First-principles data

Task: estimate the r2SCAN result for the 3C-SiC(110)–Ti3Pt5 interface.
Answer: γ_int 1.78 J/m²

Q: What does r2SCAN give for triclinic MnZrGeN3 [#1]?
A: The V/N is 12 Å^3/atom.

Task: estimate the r2SCAN+rVV10 result for triclinic Cs4HgP2S8 [#2].
Answer: effective mass of electrons at an angle of 21° to the crystallographic a axis 1.1 m_0, effective electron mass at 25° to the [110] direction 1.6 m_0 and me* (13° from c*) 6.3 m_0

Q: What does r2SCAN give for GdPt2 [Fd-3m]?
A: The DOS at the Fermi level (SOC included) is 0.43 per eV per atom.

Task: estimate the r2SCAN result for TiAl3-type Pd3Tl [#139].
Answer: Vzz(Tl) -3.72 ×10²¹ V/m² and EFG asymmetry parameter η at the Tl site 0.00

Task: estimate the r2SCAN result for tetragonal La9Co2Bi9 [#139].
Answer: formation energy per atom -1.1 eV per atom

Q: What does r2SCAN+rVV10 give for orthorhombic GaAlP2S8 [#16]?
A: The Al NQCC (absolute value) is 4.42 MHz and the Al NQR frequency ν_NQR (highest line) is 1.29 MHz.

Task: estimate the r2SCAN+U result for rhombohedral CsCo2PuCl8 [#155].
Answer: Vzz(Cs) 5.57 ×10²¹ V/m², EFG asymmetry parameter η at the Cs site 0.00, Cs NQCC (absolute value) 0.462 MHz, Cs NQR frequency ν_NQR (highest line) 0.099 MHz, Vzz(Co) 0.82 ×10²¹ V/m² and EFG asymmetry parameter η at the Co site 0.00

Q: What does G₀W₀@r2SCAN give for cubic Ca6TiO8 [#225]?
A: The quasi-particle gap from single-shot GW is 6.07 eV.

Q: What does r2SCAN give for rhombohedral CrMnNi4Sn2 [#166]?
A: The closest Mn–Ni contact distance is 2.57 Å, the closest Ni–Sn contact distance is 2.58 Å and the closest Cr–Ni contact distance is 2.62 Å.

Q: What does PBEsol give for tetragonal Sc4CoCu3 [#123]?
A: The DOS near EF (about ±0.2 eV) is 0.744 states/eV per atom, the spin polarization around the Fermi energy is -0.41 %, the arithmetic mean of the Voigt and Reuss shear moduli is 44.67 GPa, the Young's modulus (Voigt–Reuss–Hill average) is 117.2 GPa, the elastic tensor component C11 is 155.0 GPa and the elastic tensor component C12 is 75.94 GPa.

Q: What does PBEsol+DMFT give for tetragonal CoGaGe [#129] ((001)-plane biaxial strain: +2.4%, cell clamped out of plane)?
A: The theoretical E_gap is 0.0 eV.

Task: estimate the r2SCAN result for CsMgH3 [Pmmn].
Answer: formation energy per atom -0.3 eV per atom

Q: What does PET-MAD-S 1.6 (machine-learned potential) give for trigonal Ti2MoRu9 [#164]?
A: The formation energy per atom is -0.1 eV per atom.

Task: estimate the r2SCAN+rVV10 result for the (105) surface of tetragonal BaY2O2 [#139].
Answer: work function Φ 2.7 eV

Task: estimate the HSE06 result for tetragonal Hg3Zn2S5 [#119].
Answer: photon energy at which the absorption coefficient reaches 10 μm⁻¹ 2.691 eV, power reflection coefficient at 589 nm 22.73 %, refractive index at 589 nm 2.770, extinction coefficient k at 589 nm 0.354, refractive index at 193 nm 2.723 and extinction coefficient k at 193 nm 1.042

Q: What does r2SCAN give for Ni5GeP [P4/mmm]?
A: The shear modulus G is 80 GPa and the Young's modulus of elasticity is 213 GPa.

Task: estimate the r2SCAN result for monoclinic Ni3Te4Se2 [#12].
Answer: density of states at the Fermi level 0.52 per eV per atom

Q: What does HSE06 give for orthorhombic yttrium orthoferrite [#62] (using r2SCAN+D4 cell and atomic positions) (remark: on the structure from r²SCAN+D4, of the electrons alone, at long wavelengths)?
A: The optical refractive index is 2.23 and the birefringence δ is 0.0499.
Measurements on it find a size of the birefringence of 0.034 (single crystal, n_a - n_b, light along c, wavelengths 1100-1800 nm; later compensator data somewhat smaller, polarization rotation spectrum).

Q: What does r2SCAN give for Chevrel-phase LaMo6Se8?
A: The bare plasma frequency ωpl is 0.94 eV, the root-mean-square Fermi velocity is 1.16 ×10⁵ m/s, the resistivity–mean free path product (ρλ) is 72.4 ×10⁻¹⁶ Ω m², the minimum plasma energy ħω_p is 0.80 eV, the largest principal plasma frequency is 1.18 eV and the product of resistivity and electron mean free path along the most favourable axis is 49.6 ×10⁻¹⁶ Ω m².

Task: estimate the r2SCAN+U result for monoclinic Rb2NpO2F4 [#12].
Answer: Np atomic magnetic moment μ(Np) 0.80 Bohr magnetons and O atomic magnetic moment μ(O) -0.04 Bohr magnetons

Task: estimate the PBEsol result for orthorhombic RbLiCu2Br4 [#23].
Answer: polycrystalline shear wave velocity 1.131 km s⁻¹ and Debye temperature from elastic constants 123.2 K

Task: estimate the optB88-vdW result for the Al(Ge) defect in tetragonal CaYPd5Ge2 [#123] (1 out of 8) (remark: doubtful: it includes the strain energy of another functional's geometry).
Answer: energy of substitution -0.6 eV

Q: What does r2SCAN give for orthorhombic ScNi6Ge6 [#71]?
A: The unscreened intraband plasma energy is 3.29 eV, the smallest eigenvalue of the unscreened plasma frequency tensor is 2.47 eV, the ħω of the lowest plasmon is 18.30 eV, the solar absorptance of an opaque sample is 46 %, the luminous transmittance T_lum for a 10 nm thin film is 24 % and the hyperbolic window width is 0.00 eV.

Q: What does r2SCAN give for CrSiPO [P4/nmm]?
A: The maximum spin moment within an atomic sphere is 2.86 Bohr magnetons.

Task: estimate the HSE06+SOC result for electron transport in half-Heusler NbRhSn.
Answer: highest power factor normalised by the relaxation time at room temperature 8.1 ×10¹⁰ W/(m K² s), highest power factor normalised by the relaxation time at 600 K 22 ×10¹⁰ W/(m K² s) and highest power factor normalised by the relaxation time at 900 K 52 ×10¹⁰ W/(m K² s)

Q: What does r2SCAN shifted to the HSE06 gap give for rhombohedral SrRu(BO3)2 [#148]?
A: The refractive index n (λ → ∞) is 1.99, the electronic part of the relative permittivity (εel) is 3.96, the refractive index at 589 nm is 2.17, the Δn (long-wavelength limit) is 0.228, the birefringence value (Δn) at λ = 589 nm is 0.392 and the direct absorption onset at α = 1 μm⁻¹ is 2.17 eV.

Q: What does r2SCAN give for In4GeS4 [Pa-3]?
A: The energy above the convex hull is 0.0 meV/atom, the cohesive energy is 3.45 eV per atom and the density ρ is 4.71 g cm⁻³.

Q: What does rev-vdW-DF2 give for scheelite-type strontium molybdate?
A: The V/N is 15 Å^3/atom.
When it is measured, the volume is 14.64 Å³/atom (298 K, diffraction).

Q: What does r2SCAN give for tetragonal Ti2MoZn [#123]?
A: The imaginary part of the dielectric constant due to interband transitions at 3 eV is 20 and the imaginary part of the dielectric constant due to interband transitions at 5 eV is 10.

Task: estimate the PBEsol result for orthorhombic ZrTaCo [#69].
Answer: theoretical E_gap 0.0 eV

Task: estimate the r2SCAN result for the H(i) defect in α-quartz germanium dioxide [#152] (remark: the host may rearrange around H_i(-1)).
Answer: transition level ε(1+/1-) measured from the VBM 3.84 eV